{"compound": "NbAuZn2", "space_group": "Cmmm, #65", "method": "optB88-vdW", "volume [Å³ per atom]": 15.9}
{"compound": "MgCoSb6", "space_group": "C2/m, #12", "method": "r2SCAN+rVV10", "volume [Å³ per atom]": 26.6}
{"compound": "Mg2CoAg", "space_group": "P4/mmm", "method": "DFT-PBEsol", "volume [Å³ per atom]": 15.4}
{"compound": "ordered Sn0.2Ge0.8", "space_group": "R3m, #160", "method": "GFN1-xTB (tight binding)", "volume [Å³ per atom]": 25.9}
{"compound": "Li2CaPuCl8", "space_group": "P-1, #2", "method": "r2SCAN+rVV10", "volume [Å³ per atom]": 26.0}
{"compound": "ordered W0.5Mo0.5Se2", "space_group": "Ama2, #40", "method": "r2SCAN+rVV10", "volume [Å³ per atom]": 21.6}
{"compound": "Zr2Co", "space_group": "I4/mcm, #140", "experiment": "volume = 18.62 Å³/atom (diffraction)", "method": "optB88-vdW", "volume [Å³ per atom]": 18.2}
{"compound": "BaSrIn", "space_group": "F-43m, #216", "method": "AM05", "volume [Å³ per atom]": 45.8}
{"compound": "Cr2NbN2", "space_group": "P-3", "method": "r2SCAN+rVV10", "volume [Å³ per atom]": 11.3}
{"compound": "C8H20ClLiO8", "space_group": "C2/c", "method": "r2SCAN+rVV10", "volume [Å³ per atom]": 8.4}
{"compound": "CH7F5N6O2S", "space_group": "P-1", "system": "at 3 GPa", "experiment": "CH7F5N6O2S (P-1) at ambient pressure: volume = 10.11 Å³/atom (293 K, diffraction)", "method": "r2SCAN+D3(BJ)", "volume [Å³ per atom]": 8.4}
{"compound": "Ti2WMn3", "space_group": "P4/mmm, #123", "method": "MACE-MPA-0 (machine-learned potential)", "volume [Å³ per atom]": 13.3}